formula, source, cell volume
"La2TeI2 (R-3m, hexagonal axes, 15 atoms per cell, X-ray powder diffraction)", lab-measured, "572.8 Å³, or 38.19 Å³ per atom"
"Rb2LiYbCl6 (elpasolite (cubic K2NaAlF6 type), Fm-3m, Z = 4, powder X-ray diffraction)", lab-measured, "1087 Å³, or 27.18 Å³ per atom"